| formula | volume of the conventional unit cell [Å³], experimental |
|---|---|
| V3Rh (A15, Pm-3n, 8 atoms per cell, long-range order parameter 0.83) | 108 |
| C3H10N3Cl (Fddd, Z = 16, 100 K, diffraction) | 2480 |
| K2MnF4 (K2NiF4 type, tetragonal, I4/mmm, 14 atoms per cell, X-ray powder diffraction) | 232 |
| GdN (fcc, Fm-3m, 8 atoms per cell) | 123 |
| LiC5O4NH8 (P1, 38 atoms per cell, 143 K, diffraction) | 316 |
| Pb4Fe3O8Cl (hematophanite, P4/mmm, Z = 1, X-ray diffraction) | 234 |
| Zn2Ge3O8 (P4332, Z = 4, diffraction) | 554 |
| ZrGeTe4 (Cmc21, Z = 4, 150 K, diffraction) | 697 |